Calculated properties

We ran DFT-PBEsol on Zr₃Ir₂NiZn₂Ga (Cm) and found that its near-Fermi-level density of states (DOS, window half-width ≈ 0.4 eV) is 0.635 states/eV per atom.
We ran AK13 on Mg₂GeSiN₄ (I-4) and found that its effective mass of electrons is 0.38 m₀.
We ran DFT (LDA) on BSe (R-3m) (+1.6% biaxial strain in the (0001) plane) and found that its strain energy is 6.863 meV atom⁻¹ and its average in-plane stress (tensile positive) is 4.418 GPa.
When the (1 0 0) LaCoSi₃ surface (I4mm) (terminated by LaCoSi₃ over LaCoSi₃) is calculated with DFT-r2SCAN, the Δz of surface La (positive away from the slab center) is -0.02 Å and the Δz of surface Co (positive away from the slab center) is -0.16 Å.
We ran r2SCAN+rVV10 on C₁₇H₁₁Br₂NO₂ (P-1) and found that its energy offset between the first and second valence bands is 0.15 eV.
Experimentally, FePd3 (Pm-3m) has a formation enthalpy of -63.99 kJ/mol (high-temperature direct synthesis calorimetry). When FePd3 (Pmmn) is calculated with DFT-r2SCAN, the formation energy is -0.15 eV/atom.
When MgCdTe₂ (Pm) (at 300 K) is calculated with r2SCAN+rVV10, the lattice contribution to the thermal conductivity is 2.2 W m-1 K-1, the isotopically pure lattice thermal conductivity is 2.2 W m-1 K-1, the phonon thermal conductivity for a grain size of 100 nm is 1.3 W m-1 K-1, the phonon thermal diffusivity D_ph is 1.9 mm²/s, the isochoric heat capacity Cv is 1.16 MJ/(m³ K) and the mode-heat-capacity-weighted average anharmonic linewidth as a percentage of frequency is 2.0.
We ran DFT-r2SCAN on LaMgAu₂Zn (I-4m2) and found that its (ρλ)_max (worst transport axis) is 12.7 ×10⁻¹⁶ Ω m².